{"formula": "SrCaZnP2", "sg": "Cmc21", "xc": "r2SCAN + spin-orbit coupling", "remark": "The undoped crystal's own electrons and holes change the coefficient by 10 μV/K or more up to 10¹⁸ per cm³ at 600 K and up to 10¹⁹ at 900 K, and the second set's often at heavier doping and lower temperature too. Those values hang on the gap, and on giving electrons and holes the same relaxation time. r2SCAN usually makes a gap too narrow. HSE06 gives these bands a gap of 0.99 eV", "intrinsic Seebeck coefficient along the c axis at 300 K [μV/K]": -709, "intrinsic Seebeck coefficient along the c axis at 600 K [μV/K]": -428, "intrinsic Seebeck coefficient along the c axis at 900 K [μV/K]": -329}
{"formula": "SrP7", "sg": "P21/c", "case": "(001)-oriented surface, P-terminated, with Sr beneath, from the bulk band edges", "xc": "r2SCAN meta-GGA", "surface ionization energy [eV]": 4.52}
{"formula": "2H-WSe2", "sg": "P63/mmc", "case": "vacancy of Se next to a vacancy of W", "xc": "HSE06 hybrid DFT", "remark": "a lower state of v_Se–v_W(-1) may be missing", "total spin moment for q = -1 [Bohr magnetons]": 1}
{"formula": "ReOF3", "sg": "P42/mnm", "xc": "r2SCAN+rVV10", "ΔHf [eV per atom]": -2.17}
{"formula": "C14H14ClN3O", "sg": "P-1", "xc": "r2SCAN+rVV10", "hole effective mass along [110] [mₑ]": 2.0, "hole mass 2° off [1−10] [mₑ]": 2.9}
{"formula": "IrSbS4", "sg": "C2/m", "xc": "r2SCAN + spin-orbit coupling", "remark": "The undoped crystal's own electrons and holes change the coefficient by 10 μV/K or more up to 10¹⁸ per cm³ at 900 K, and the second set's often at heavier doping and lower temperature too. Those values hang on the gap, and on giving electrons and holes the same relaxation time. r2SCAN usually makes a gap too narrow. HSE06 gives these bands a gap of 1.78 eV", "Seebeck coefficient at zero doping and 600 K with 1/τ(E) ∝ DOS(E) [μV/K]": -786, "Seebeck coefficient at zero doping and 900 K with 1/τ(E) ∝ DOS(E) [μV/K]": -400}
{"formula": "Ba2Cd2Sb3", "sg": "C2/m", "case": "(111)-oriented surface, Ba-terminated, with Cd beneath", "xc": "r2SCAN+rVV10", "shift of the outer Ba atoms toward the vacuum, relative to the slab midplane [Å]": -0.34}
{"formula": "C14H12CuN4O4", "sg": "P21/c", "xc": "r2SCAN+rVV10", "volume per atom [Å³/atom]": 9.5}
{"formula": "Pd3Au7", "sg": "C2/m", "xc": "r2SCAN meta-GGA", "ΔHf [eV per atom]": -0.10}
{"formula": "HfO2", "sg": "Pca21", "case": "-3% biaxial strain in the (001) plane", "xc": "HSE06 hybrid DFT", "calculated lowest direct bandgap [eV]": 6.042, "lab value": "unstrained HfO2 (phase not stated): smallest direct gap = 5.9 eV"}
{"formula": "Ba2GaSe4", "sg": "P21/c", "xc": "DFT (PBEsol)", "ΔHf [eV per atom]": -1.44}
{"formula": "AgBi3Te5", "sg": "P3m1", "xc": "r2SCAN+rVV10", "magnetic moment [μB/atom]": 0.00}
{"formula": "chalcopyrite CuInTe2", "xc": "HSE06 hybrid DFT", "bulk elastic modulus [GPa]": 46, "lab value": "bulk modulus = 45.4 GPa"}
{"formula": "Rb2Se5", "sg": "C2/m", "case": "in the K2Se5 lattice", "xc": "HSE06 hybrid DFT", "calculated lowest direct bandgap [eV]": 1.885, "mh* (harmonic average over directions) [mₑ]": 0.489}
{"formula": "Y2Ag3ScS6", "sg": "C2/m", "xc": "r2SCAN meta-GGA", "ΔHf [eV per atom]": -1.48}
{"formula": "MgFe2O5", "sg": "Cmcm", "xc": "r2SCAN meta-GGA", "Curie–Weiss temperature [K]": -908}
{"formula": "protoamphibole Mg7Si8O22F2", "xc": "r2SCAN meta-GGA", "ΔHf [eV per atom]": -3.12}
{"formula": "Sb5(PO4)6", "sg": "P1", "xc": "r2SCAN meta-GGA", "energy above hull (E_hull) [meV atom⁻¹]": 65, "cohesive energy [eV per atom]": 4.84, "crystallographic density Dx [g cm⁻³]": 3.80, "SOC-corrected formation energy [eV per atom]": -1.946}
{"formula": "KIn3Cr2O8(OH)6", "sg": "R-3m", "xc": "r2SCAN meta-GGA", "closest O–H contact distance [Å]": 0.97, "closest Cr–O contact distance [Å]": 1.62, "closest In–O contact distance [Å]": 2.13, "closest K–O contact distance [Å]": 2.91}
{"formula": "PrBi2O4Br", "sg": "P4/mmm", "case": "temp. 600 K", "xc": "r2SCAN meta-GGA", "median group velocity vg of the heat carriers in the direction of maximum thermal conductivity [km/s]": 1.9, "median lifetime of phonons carrying heat along the best-conducting direction [ps]": 6.0}
{"formula": "CuGa5O8", "sg": "F-43m", "case": "at 300 K", "xc": "r2SCAN meta-GGA", "frequency ω at which the normalized cumulative κL reaches 50% [1/cm]": 61, "frequency ω at which the normalized cumulative κL reaches 90% [1/cm]": 299}
{"formula": "C16H12Ag2N8", "sg": "P-1", "case": "free carriers (electrons)", "xc": "HSE06 + spin-orbit coupling", "remark": "The electrons are so heavy that they may hop rather than move in bands, which the calculation assumes", "maximum power factor per unit relaxation time (PF/τ) at 300 K [×10¹⁰ W/(m K² s)]": 2.9, "maximum power factor per unit relaxation time (PF/τ) at 600 K [×10¹⁰ W/(m K² s)]": 2.0, "maximum power factor per unit relaxation time (PF/τ) at 900 K [×10¹⁰ W/(m K² s)]": 1.4}
{"formula": "hollandite-type AgMn4O8", "case": "(110)-oriented surface, Ag-terminated, with O beneath and, on the other side, O-terminated, with Mn beneath", "xc": "r2SCAN meta-GGA", "avg. surface energy γs [J/m2]": 0.89, "mean tensile surface stress τ (in-plane average) [N/m]": -0.3}
{"formula": "YZrCo2", "sg": "P4/mmm", "xc": "PBEsol+SOC", "DOS near EF (about ±0.2 eV) [states/eV per atom]": 0.773, "largest on-site spin moment [Bohr magnetons]": 0.575, "max. abs. orbital moment on a single atom [Bohr magnetons]": 0.035}